Crystal & Symmetry & experimental value & Theory & Remark & Result \\
\hline
AlGa4Zn3Ba2 & No. 115 & - & r²SCAN & - & real part ε_1 of the complex permittivity for 633 nm light 0.56; ε_2 at 633 nm 20 \\
K3Tb2SbTe6 & C2/m & - & r2SCAN+rVV10 & - & mean atomic volume 35.1 Å^3/atom \\
CeCoSb2 & P4/nmm & - & PET-OMat-S (machine-learned potential) & - & mean atomic volume 22.8 Å^3/atom \\
RhTiAs & No. 189 & RhTiAs (Pnma): volume = 14.88 Å³/atom (diffraction) & PET-OMAD-S (machine-learned potential) & - & mean atomic volume 14.8 Å^3/atom \\
arsenopyrite-type FeAsSe & - & - & r²SCAN & - & maximum polar LO phonon wavenumber 374 cm^-1 \\
Ca2Ba2As2O & No. 139 & - & r2SCAN+rVV10 & - & m_e* in the ab plane 0.19 mₑ; electron effective mass along c 1.2 mₑ \\
PtRh2Sc3 & No. 123 & - & PBEsol & - & incompressibility 152 GPa \\
CoCu3Al4 & P4/mmm & - & r²SCAN & - & E_f -0.30 eV atom⁻¹ \\
Al2Pd4ZrLa & No. 187 & - & r²SCAN & - & average Bader charge of La 1.53 e; average Bader charge of Zr 1.73 e; average Bader charge of Pd -1.54 e; average Bader charge of Al 1.45 e \\
cubic La(100) covered by TiAl3(112) & - & - & r2SCAN+rVV10 & - & work of separation per unit area 2.17 J/m^2; minimum interfacial distance 2.83 Å; ΔΦ (film relative to the substrate) 1.37 eV \\
Ba5O(PO4)3 & P63/m & - & r²SCAN & - & E_f -3.03 eV atom⁻¹ \\
Cs2CdV2O6Cl2 & Cm & - & GW (G0W0@r2SCAN) & - & computed smallest direct band-gap energy E_g,dir 5.65 eV; Z factor at the valence band edge 0.76; quasiparticle weight at the conduction band minimum 0.74; computed electronic band gap E_g with SOC included 5.61 eV; computed minimum direct band gap with spin-orbit coupling 5.64 eV \\
Sn2Au3Te2 & No. 12 & - & r2SCAN+rVV10 & metallic, and in good metals electrons carry most of the heat & ratio of bulk to shear moduli (K/G) 3.26; longitudinal sound velocity 2.69 km/s; sound velocity v_T (shear mode) 1.25 km/s; average sound velocity 1.41 km/s; Debye temp. 143 K; minimum lattice thermal conductivity κ_min 0.34 W/m·K \\
WV2HfO10 & No. 75 & - & r²SCAN & - & computed band-gap energy 1.32 eV \\
CeSrCs2O4 & No. 10 & - & HSE06 & - & computed smallest direct band-gap energy E_g,dir 3.99 eV; computed electronic band gap E_g with SOC included 3.85 eV \\
AgAlSeS & I212121 & - & r²SCAN & - & NN Al–S separation 2.27 Å; NN Al–Se separation 2.39 Å; NN Ag–S separation 2.57 Å \\